Calculated properties

- FrBi2F7 (Cmmm): r2SCAN shifted to the HSE06 gap refractive index at long wavelengths 1.68, electronic permittivity 2.84, refractive index at 589 nm 1.71, birefringence at long wavelengths 0.040, birefringence at 589 nm 0.054, Abbe number 33
- TlMgVCl6 (C2/c): r2SCAN+U+rVV10 shifted to the HSE06 gap refractive index at long wavelengths 1.82, electronic permittivity 3.33, refractive index at 589 nm 1.88, birefringence at long wavelengths 0.037, birefringence at 589 nm 0.052, onset of direct absorption at 1 per μm 2.87 eV
- skutterudite CoAs3: r2SCAN shifted to the HSE06 gap refractive index at long wavelengths 4.37, electronic permittivity 19.1, refractive index at 589 nm 5.51, onset of direct absorption at 1 per μm 0.71 eV, theoretical onset above band gap 0.10 eV, onset of direct absorption at 10 per μm 2.02 eV [measured: electronic permittivity = 26.25]
- PaAmO4 (P4/mmm): r2SCAN shifted to the HSE06 gap refractive index at long wavelengths 2.32, electronic permittivity 5.38, refractive index at 589 nm 2.45, birefringence at long wavelengths 0.031, birefringence at 589 nm 0.042, onset of direct absorption at 1 per μm 2.77 eV
- triclinic FeTc2F8 (#2): r2SCAN+U shifted to the HSE06 gap refractive index at long wavelengths 1.96, electronic permittivity 3.86, refractive index at 589 nm 2.08, birefringence at long wavelengths 0.540, birefringence at 589 nm 0.679, onset of direct absorption at 1 per μm 2.17 eV
- BaMnO4 (P212121): r2SCAN+U shifted to the HSE06 gap refractive index at long wavelengths 2.19, electronic permittivity 4.79, refractive index at 589 nm 1.73, birefringence at long wavelengths 0.047, birefringence at 589 nm 0.613, onset of direct absorption at 1 per μm 1.89 eV
- monoclinic CaCr2F10 (#5): r2SCAN+U shifted to the HSE06 gap refractive index at long wavelengths 1.55, electronic permittivity 2.40, refractive index at 589 nm 1.57, birefringence at long wavelengths 0.163, birefringence at 589 nm 0.181, Abbe number 32
- monoclinic K5UO6 (#12): r2SCAN shifted to the HSE06 gap refractive index at long wavelengths 2.00, electronic permittivity 4.01, refractive index at 589 nm 2.00, birefringence at long wavelengths 0.016, birefringence at 589 nm 0.510, onset of direct absorption at 1 per μm 1.06 eV
- K2ScNpS4 (P2/m): r2SCAN+rVV10 shifted to the HSE06 gap refractive index at long wavelengths 2.45, electronic permittivity 5.99, refractive index at 589 nm 2.86, birefringence at long wavelengths 0.541, birefringence at 589 nm 1.018, onset of direct absorption at 1 per μm 1.26 eV
- CsPaCl14 (P1): r2SCAN+rVV10 shifted to the HSE06 gap refractive index at long wavelengths 2.05, electronic permittivity 4.21, refractive index at 589 nm 2.22, birefringence at long wavelengths 0.400, birefringence at 589 nm 0.547, onset of direct absorption at 1 per μm 2.65 eV
- Ca3PtP2 (Pnma): r2SCAN shifted to the HSE06 gap refractive index at long wavelengths 3.60, electronic permittivity 13.0, refractive index at 589 nm 3.41, birefringence at long wavelengths 0.631, birefringence at 589 nm 0.986, onset of direct absorption at 1 per μm 0.60 eV
- denningite-type CuMnTe4O10: r2SCAN+U shifted to the HSE06 gap refractive index at long wavelengths 1.96, electronic permittivity 3.84, refractive index at 589 nm 2.00, birefringence at long wavelengths 0.152, birefringence at 589 nm 0.165, Abbe number 29
- Ag2Zr3OF12 (R-3m): r2SCAN shifted to the HSE06 gap refractive index at long wavelengths 1.67, electronic permittivity 2.78, refractive index at 589 nm 1.68, birefringence at long wavelengths 0.022, birefringence at 589 nm 0.023, Abbe number 63
- triclinic C11H9AgClN3S (#2): r2SCAN+rVV10 shifted to the HSE06 gap refractive index at long wavelengths 1.90, electronic permittivity 3.61, refractive index at 589 nm 1.96, birefringence at long wavelengths 0.484, birefringence at 589 nm 0.558, Abbe number 18
- monoclinic SrPTe3 (#14): r2SCAN+rVV10 shifted to the HSE06 gap refractive index at long wavelengths 2.96, electronic permittivity 8.78, refractive index at 589 nm 3.82, birefringence at long wavelengths 0.099, birefringence at 589 nm 0.349, onset of direct absorption at 1 per μm 1.98 eV
- triclinic C15H12F2N4O (#2): r2SCAN+rVV10 shifted to the HSE06 gap refractive index at long wavelengths 1.87, electronic permittivity 3.50, refractive index at 589 nm 1.97, birefringence at long wavelengths 0.609, birefringence at 589 nm 0.766, Abbe number 9.9
- rhombohedral TlI3 (#166): r2SCAN+rVV10 shifted to the HSE06 gap refractive index at long wavelengths 2.55, electronic permittivity 6.52, refractive index at 589 nm 3.23, birefringence at long wavelengths 1.323, birefringence at 589 nm 2.040, onset of direct absorption at 1 per μm 1.91 eV
- monoclinic LiCoAsO4 (#11): r2SCAN+U shifted to the HSE06 gap refractive index at long wavelengths 1.84, electronic permittivity 3.39, refractive index at 589 nm 1.87, birefringence at long wavelengths 0.050, birefringence at 589 nm 0.052, Abbe number 39
- cubic Fr2MoCl6 (#225): r2SCAN+U+rVV10 shifted to the HSE06 gap refractive index at long wavelengths 1.92, electronic permittivity 3.69, refractive index at 589 nm 1.98, onset of direct absorption at 1 per μm 1.66 eV, theoretical onset above band gap 0.13 eV, onset of direct absorption at 10 per μm 3.02 eV
- triclinic Lu2V2O7 (#1): r2SCAN+U shifted to the HSE06 gap refractive index at long wavelengths 2.27, electronic permittivity 5.16, birefringence at long wavelengths 0.684, birefringence at 589 nm 0.179, onset of direct absorption at 1 per μm 1.81 eV, theoretical onset above band gap 0.11 eV
- monoclinic SrSn(AsO4)2 (#12): r2SCAN shifted to the HSE06 gap refractive index at long wavelengths 1.73, electronic permittivity 3.00, refractive index at 589 nm 1.76, birefringence at long wavelengths 0.060, birefringence at 589 nm 0.062, Abbe number 48
- rhombohedral SrPb3Br8 (#166): r2SCAN shifted to the HSE06 gap + spin-orbit coupling refractive index at long wavelengths 2.12, electronic permittivity 4.48, refractive index at 589 nm 2.23, birefringence at long wavelengths 0.103, birefringence at 589 nm 0.121, Abbe number 12
- monoclinic Na2Y3AgSe6 (#12): r2SCAN+rVV10 shifted to the HSE06 gap refractive index at long wavelengths 2.46, electronic permittivity 6.04, refractive index at 589 nm 2.63, birefringence at long wavelengths 0.092, birefringence at 589 nm 0.125, Abbe number 11
- tetragonal Cs2KCa2Cl7 (#139): r2SCAN+rVV10 shifted to the HSE06 gap refractive index at long wavelengths 1.62, electronic permittivity 2.62, refractive index at 589 nm 1.64, birefringence at long wavelengths 0.005, birefringence at 589 nm 0.005, Abbe number 47
- trigonal CeNiBr6 (#162): r2SCAN+U+rVV10 shifted to the HSE06 gap refractive index at long wavelengths 2.07, electronic permittivity 4.29, refractive index at 589 nm 2.25, birefringence at long wavelengths 0.192, birefringence at 589 nm 0.296, onset of direct absorption at 1 per μm 2.47 eV
- Cs3TmY2Te6 (C2/m): r2SCAN+rVV10 shifted to the HSE06 gap refractive index at long wavelengths 2.45, electronic permittivity 6.02, refractive index at 589 nm 2.72, birefringence at long wavelengths 0.097, birefringence at 589 nm 0.179, onset of direct absorption at 1 per μm 2.87 eV
- hexagonal DyMnO3 (#185): r2SCAN+U shifted to the HSE06 gap refractive index at long wavelengths 2.08, electronic permittivity 4.34, refractive index at 589 nm 2.19, birefringence at long wavelengths 0.094, birefringence at 589 nm 0.053, onset of direct absorption at 1 per μm 2.61 eV
- monoclinic BiMnO3 (#14): r2SCAN+U shifted to the HSE06 gap refractive index at long wavelengths 2.76, electronic permittivity 7.61, refractive index at 589 nm 2.99, birefringence at long wavelengths 0.070, birefringence at 589 nm 0.259, onset of direct absorption at 1 per μm 1.67 eV
- monoclinic Ca3SnSi2O9 (#14): r2SCAN shifted to the HSE06 gap refractive index at long wavelengths 1.72, electronic permittivity 2.94, refractive index at 589 nm 1.73, birefringence at long wavelengths 0.007, birefringence at 589 nm 0.008, Abbe number 56
- triclinic C4H11AuBIN2 (#2): r2SCAN+rVV10 shifted to the HSE06 gap refractive index at long wavelengths 1.89, electronic permittivity 3.57, refractive index at 589 nm 2.04, birefringence at long wavelengths 0.142, birefringence at 589 nm 0.398, onset of direct absorption at 1 per μm 2.61 eV
- orthorhombic BaPbO3 (#74): r2SCAN shifted to the HSE06 gap refractive index at long wavelengths 2.59, electronic permittivity 6.73, refractive index at 589 nm 2.34, birefringence at long wavelengths 0.050, birefringence at 589 nm 0.067, onset of direct absorption at 1 per μm 1.05 eV
- hexagonal K2SiF6 (P63mc): r2SCAN shifted to the HSE06 gap refractive index at long wavelengths 1.39, electronic permittivity 1.92, refractive index at 589 nm 1.39, birefringence at long wavelengths 0.004, birefringence at 589 nm 0.004, Abbe number 140 [measured: K2SiF6 (I1_1 type, Fm-3m): refractive index = 1.3391 (at 589 nm)]